DFT results

Crystal; Space group; Case; Theory; Result; lab value
Cs2H6O6Pb; R-3, rhombohedral; -; HSE; "calculated smallest valence-to-conduction band separation at the same k-point 3.93 eV; calculated E_g (with SOC) 3.86 eV; calculated E_g^dir (with SOC) 3.92 eV"; -
CaV2O6 (calcium metavanadate); C2/m, monoclinic; -; HSE; calculated smallest valence-to-conduction band separation at the same k-point 4.44 eV; -
Ce2Fe2O5S2; I4/mmm, tetragonal; -; HSE; calculated smallest valence-to-conduction band separation at the same k-point 1.27 eV; -
Ta2O5 (tantalum pentoxide); I4_1/amd, tetragonal; no spin; r²SCAN; calculated smallest valence-to-conduction band separation at the same k-point 3.36 eV; Ta2O5 (Amm2): band gap 4.0 eV (powder, diffuse reflectance)
AsIn3Se4Zn; P1, triclinic; -; GW (G0W0 from r²SCAN); "calculated smallest valence-to-conduction band separation at the same k-point 1.89 eV; Z factor at the valence band edge 0.76; QP renormalization factor Z_CBM 0.79; calculated E_g (with SOC) 1.80 eV; calculated E_g^dir (with SOC) 1.80 eV"; -
Cl2IK3; P-3m1, trigonal; -; HSE; "calculated smallest valence-to-conduction band separation at the same k-point 4.78 eV; calculated E_g (with SOC) 4.44 eV; calculated E_g^dir (with SOC) 4.44 eV"; -
BaCrO4Rb; Pnma, orthorhombic; -; HSE; calculated smallest valence-to-conduction band separation at the same k-point 2.15 eV; -
Cl4Cs2F2V; C2/m, monoclinic; -; HSE; calculated smallest valence-to-conduction band separation at the same k-point 3.06 eV; -
Sr3As4; Fdd2; -; HSE; "calculated smallest valence-to-conduction band separation at the same k-point 1.40 eV; calculated E_g (with SOC) 1.12 eV"; -
AgBi2F8; C2/m; -; r²SCAN; "calculated smallest valence-to-conduction band separation at the same k-point 1.00 eV; calculated E_g (with SOC) 0.98 eV"; -
V5S8; C2/m; -; HSE; calculated smallest valence-to-conduction band separation at the same k-point 1.10 eV; -
Li2TaNbO6; R3; -; HSE; "calculated smallest valence-to-conduction band separation at the same k-point 5.16 eV; calculated E_g (with SOC) 5.05 eV; calculated E_g^dir (with SOC) 5.12 eV"; -
Pb3O2(SO4); P21/m; -; HSE; "calculated smallest valence-to-conduction band separation at the same k-point 3.94 eV; calculated E_g (with SOC) 3.70 eV; calculated E_g^dir (with SOC) 3.76 eV"; -
Cs2F6KRb3; C2/m, monoclinic; -; r²SCAN; calculated smallest valence-to-conduction band separation at the same k-point 6.38 eV; -
C11H16Cl4; P2_1, monoclinic; -; HSE; "calculated smallest valence-to-conduction band separation at the same k-point 4.79 eV; calculated E_g (with SOC) 4.78 eV"; -
C6H16MgO8; P21/c; -; HSE; "calculated smallest valence-to-conduction band separation at the same k-point 7.25 eV; calculated E_g (with SOC) 7.25 eV"; -
As2InLiO7; C2, monoclinic; -; HSE; "calculated smallest valence-to-conduction band separation at the same k-point 4.89 eV; calculated E_g (with SOC) 4.77 eV"; -
Ag2O5Se; Pnnm, orthorhombic; -; HSE; calculated smallest valence-to-conduction band separation at the same k-point 1.31 eV; -
C28H34N4O2; P-1, triclinic; -; HSE; "calculated smallest valence-to-conduction band separation at the same k-point 2.67 eV; calculated E_g (with SOC) 2.56 eV"; -
Ba6FGe2N; P2_1/c, monoclinic; -; HSE; "calculated smallest valence-to-conduction band separation at the same k-point 0.80 eV; calculated E_g (with SOC) 0.79 eV"; -
BiInSe; Pnma; -; r²SCAN+rVV10; "calculated smallest valence-to-conduction band separation at the same k-point 0.96 eV; calculated E_g (with SOC) 0.38 eV"; -
LuOBr; R-3m; -; HSE; "calculated smallest valence-to-conduction band separation at the same k-point 5.16 eV; calculated E_g (with SOC) 4.86 eV; calculated E_g^dir (with SOC) 4.96 eV"; -
Ba2BiO5Rb; Immm, orthorhombic; -; HSE; "calculated smallest valence-to-conduction band separation at the same k-point 2.96 eV; calculated E_g (with SOC) 2.93 eV; calculated E_g^dir (with SOC) 2.99 eV"; -
Cu2GeHgSe3Te; Cm, monoclinic; -; HSE; "calculated smallest valence-to-conduction band separation at the same k-point 0.46 eV; calculated E_g (with SOC) 0.34 eV; calculated E_g^dir (with SOC) 0.34 eV"; -
Br5InRb2Sn; Cmc2_1, orthorhombic; -; r²SCAN+rVV10; "calculated smallest valence-to-conduction band separation at the same k-point 1.93 eV; calculated E_g (with SOC) 1.77 eV"; -
O2SSbY; P2_1/m, monoclinic; -; r²SCAN; "calculated smallest valence-to-conduction band separation at the same k-point 2.96 eV; calculated E_g (with SOC) 2.27 eV"; -
Zn(N3)2 (zinc azide); P2_1/c, monoclinic; -; HSE06+D3; "calculated smallest valence-to-conduction band separation at the same k-point 5.38 eV; calculated density 2.56 g/cm3; energy relative to competing phases 487 meV/atom"; -
Ca4O6Pt; R-3c, rhombohedral; -; GW (G0W0 from r²SCAN); "calculated smallest valence-to-conduction band separation at the same k-point 4.73 eV; Z factor at the valence band edge 0.77; QP renormalization factor Z_CBM 0.79; calculated E_g (with SOC) 4.66 eV; calculated E_g^dir (with SOC) 4.67 eV"; -
At3FrRb2; P-3m1, trigonal; -; r²SCAN+rVV10; "calculated smallest valence-to-conduction band separation at the same k-point 3.42 eV; calculated E_g (with SOC) 2.59 eV; calculated E_g^dir (with SOC) 2.59 eV"; -
CuF6GeLi; P-31c, trigonal; -; HSE; "calculated smallest valence-to-conduction band separation at the same k-point 2.57 eV; calculated E_g (with SOC) 2.54 eV"; -
IrI4 (iridium tetraiodide); C2/m, monoclinic; -; HSE; "calculated smallest valence-to-conduction band separation at the same k-point 2.36 eV; calculated E_g (with SOC) 2.05 eV; calculated E_g^dir (with SOC) 2.24 eV"; -
CdZn4S5; R3m; -; HSE; calculated smallest valence-to-conduction band separation at the same k-point 2.75 eV; CdZn4S5 (alloy, F-43m): band gap 3.25 eV (film, 190 nm, optical absorption)